Simulation summary

I-42d CuGaS2(110) on F-43m CdTe(110) / r²SCAN+rVV10 / work of separation per unit area: 0.30 J/m2 / minimum interfacial distance: 2.59 Å / interface dipole potential: 0.36 eV
ordered Ba0.5Ca0.5AuSn (P-3m1) / r²SCAN / DOS at the Fermi level: 0.33 per eV per atom
lithiowodginite (LiTa3O8), Cl_O, site 8f at 0.15 0.05 0.06, in the growth that favours it most / r²SCAN with HSE06 band edges / defect formation energy of the +1 charge state for E_F at the valence band edge: -2.66 eV / defect formation energy of the 0 charge state for E_F at the valence band edge: 1.87 eV / defect formation energy of the -1 charge state for E_F at the valence band edge: 6.70 eV
Tl3Zn2PdF9 (P-3m1) / r²SCAN / energy above hull (E_hull): 6 meV per atom / cohesive energy (E_coh): 3.53 eV atom⁻¹ / mass density: 7.73 g cm⁻³ / formation energy per atom including spin-orbit coupling: -2.079 eV atom⁻¹
Ba3W2O9 (R-3m), positive charge carriers (holes) / r²SCAN+SOC / highest power factor normalised by the relaxation time at 300 K: 22 ×10¹⁰ W/(m K² s) / highest power factor normalised by the relaxation time at 600 K: 31 ×10¹⁰ W/(m K² s) / highest power factor normalised by the relaxation time at 900 K: 35 ×10¹⁰ W/(m K² s)
Ta2VC3 (P-3m1) / r²SCAN / ΔE_f: -0.61 eV atom⁻¹
HfPSe (P4/nmm) / r²SCAN+rVV10 / DOS at the Fermi level: 0.24 per eV per atom
BaO (R3c) / r²SCAN / mean atomic volume: 21.9 A^3/atom
Zr2CoNi (P21/m), -0.5% biaxial strain in the (001) plane / optB88-vdW / N(E) within ~0.2 eV of E_F: 0.848 states/eV per atom
BaNiSi (Cmce) / r²SCAN / L*: 73 / a* coordinate in CIELAB color space: 1 / CIELAB b* (+ yellow, − blue): 11 / chroma (C*_ab): 11
TaCo2Te3 (P21/m) / r²SCAN+rVV10 / ΔE_f: -0.26 eV atom⁻¹
ordered Ba0.5Sr0.5Cu2O3 (C2/m) / r²SCAN / mixing energy relative to SrCu2O3 and BaCu2O3 in the Cmmm structure: 10.83 meV per atom
AlB2-type UB2 / r²SCAN / G: 214 GPa / Young's modulus E: 476 GPa; vs lab value: shear modulus 130 GPa, Young's modulus 316.3 GPa (polycrystal, resonant ultrasound)
ordered Hf0.5Zr0.5SiO4 (I-4m2), at 600 K / r²SCAN / lattice component of thermal conductivity (κ_l): 8.2 W/(m·K) / isotopically pure lattice thermal conductivity: 8.3 W/(m·K) / lattice thermal conductivity of a polycrystal with 100 nm grains: 6.0 W/(m·K) / phonon thermal diffusivity D_ph: 2.5 mm²/s / isochoric heat capacity Cv: 3.34 MJ/(m³ K) / heat-capacity-weighted anharmonic phonon linewidth as a percentage of frequency: 2.1
Pu2O2Cl5 (Cmmm) / r²SCAN+U / DOS at the Fermi level: 0.048 per eV per atom
YZrPt6 (P4/mmm) / r²SCAN / C_abs/V of a small sphere in water (400–700 nm): 6.9 μm²/μm³ / C_abs/V of a small sphere in water (700–1350 nm): 2.3 μm²/μm³